DFT results

Within r²SCAN, Ti5Si3C [P63/mcm] is found to have a volume of 13.8 Å³ per atom. NbTa3C2As2 [P3m1] was studied in r²SCAN, where its volume equals 14.2 Å³ per atom. Within SCAN+rVV10, Pt2PdSrO6 [Cmmm] is found to have a volume of 12.2 Å³ per atom. MgTl2SiS4 [I-42m] was studied in r²SCAN, where its volume equals 24.2 Å³ per atom. In the lab, Sc3As2 (Pnma) shows a volume of 20.49 Å³/atom (diffraction). Sc3As2 [Pnma] was studied in r²SCAN, where its volume equals 20.6 Å³ per atom. Within HSE06, In2Cd2Zn3S8 [F222] (biaxially strained by -1.2% in the (001) plane) is found to have a volume of 23.2 Å³ per atom. Within PET-OMAD-S (machine-learned potential), Ge3SeTe2 [Immm] is found to have a volume of 24.3 Å³ per atom. Within r2SCAN+U, Fe2Cs9O8 [C2/c] is found to have a volume of 25.5 Å³ per atom.